When PtPd2CuO6 [Cmmm, No. 65] is calculated with r2SCAN, the calculated bandgap energy is 0.00 eV.

We ran r2SCAN on Sc3FeIn [Pm-3m] and found that its calculated bandgap energy is 0.00 eV.

We ran HSE06 on C9H13Cl2CoNS2 [P-1, No. 2] and found that its calculated bandgap energy is 3.51 eV.

When C4H3AgN2O [P2_1/c, No. 14] is calculated with HSE06, the calculated bandgap energy is 3.79 eV.

We ran HSE06 on a chemically disordered alloy of BaZr0.5Si0.5(PO4)2 [C2/m, No. 12] and found that its calculated bandgap energy is 6.23 eV.

We ran r2SCAN+U+rVV10 on CoK2Br2Cl4 [C2/m, No. 12] and found that its calculated bandgap energy is 0.00 eV.

When minium (Pb3O4) (on the r2SCAN structure) is calculated with r2SCANh, the calculated bandgap energy is 2.10 eV. When it is measured, the band gap is 2.1 eV (n-type).

When ZrNiSi4 [R-3m] is calculated with LDA, the calculated bandgap energy is 0.00 eV.

When ZrEuS3 [Pnma, No. 62] is calculated with HSE06, the calculated bandgap energy is 0.53 eV. When ZrEuS3 (Pnma) is measured, the optical gap is 1.09 eV (at an unstated temperature, by ultraviolet-visible-near-infrared spectroscopy).

We ran HSE06 on ZrCaP2 [R-3m, No. 166] and found that its calculated bandgap energy is 0.00 eV.

We ran r2SCAN+rVV10 on Cs6H5F [C2/m] and found that its calculated bandgap energy is 2.83 eV.

When CrGaSr2PO3 [P4/nmm, No. 129] is calculated with r2SCAN, the calculated bandgap energy is 0.00 eV.

We ran HSE06 on GaNi4La2P3 [P-4m2, No. 115] and found that its calculated bandgap energy is 0.00 eV.

We ran LDA on MoCa2O5 [C2, No. 5] (at 3 GPa) and found that its calculated bandgap energy is 2.90 eV.

When Cu5Al [P-62m] is calculated with HSE06, the calculated bandgap energy is 0.00 eV.

We ran r2SCAN+rVV10 on C14H14N2O4S [P-1, No. 2] and found that its calculated bandgap energy is 2.03 eV.

When Sn2PtOsNb2 [I-42d, No. 122] is calculated with HSE06, the calculated bandgap energy is 1.04 eV.

When GaIn5Pt3Cs [P-3m1, No. 164] is calculated with HSE06, the calculated bandgap energy is 0.00 eV.

We ran HSE12s on CuPbSeTe [Pmn21] and found that its calculated bandgap energy is 0.00 eV.

When zinc-blende GaSb [F-43m, No. 216] (on the r2SCAN+rVV10 structure) is calculated with LC-ωPBE, the calculated bandgap energy is 4.96 eV. When it is measured, the band gap is 0.75 eV (zincblende, 300 K, direct).

We ran HSE06 on NiNb2Se6 [C2/m, No. 12] and found that its calculated bandgap energy is 0.00 eV.

When ZnMg2O3 [Cmc2_1, No. 36] is calculated with HSEsol, the calculated bandgap energy is 4.26 eV.

When Mg2Si [Fm-3m] (-1.2% uniaxial strain along [001]) is calculated with mTASK, the calculated bandgap energy is 0.77 eV. In the lab, unstrained Mg2Si (cubic, Fm-3m) shows a band gap of 0.77 eV.

We ran HSE06+D3 on In2TeS4 [C2/m, No. 12] and found that its calculated bandgap energy is 1.73 eV.

We ran r2SCANh on Zn3Mg2S5 [C2, No. 5] and found that its calculated bandgap energy is 3.87 eV.

When PtNi6Co2 [C2/m, No. 12] is calculated with HSE06, the calculated bandgap energy is 0.00 eV.

When α-Y2Si2O7 [P-1] is calculated with r2SCAN, the calculated bandgap energy is 5.46 eV.

When Ag4TeSe [Amm2, No. 38] is calculated with HSE06, the calculated bandgap energy is 0.00 eV.

We ran r2SCAN on AlCuTe2 [I-42d, No. 122] and found that its calculated bandgap energy is 1.65 eV. In experiments on AlCuTe2 (I-42d), the band gap is 2.06 eV (approximate).

When Se2F [P1] is calculated with HSE06, the calculated bandgap energy is 1.85 eV.

When K2CdFeF6 [I4/mmm] is calculated with HSE06, the calculated bandgap energy is 2.51 eV.

We ran HSE06 on CoYLiF6 [P4_2nm, No. 102] and found that its calculated bandgap energy is 5.25 eV.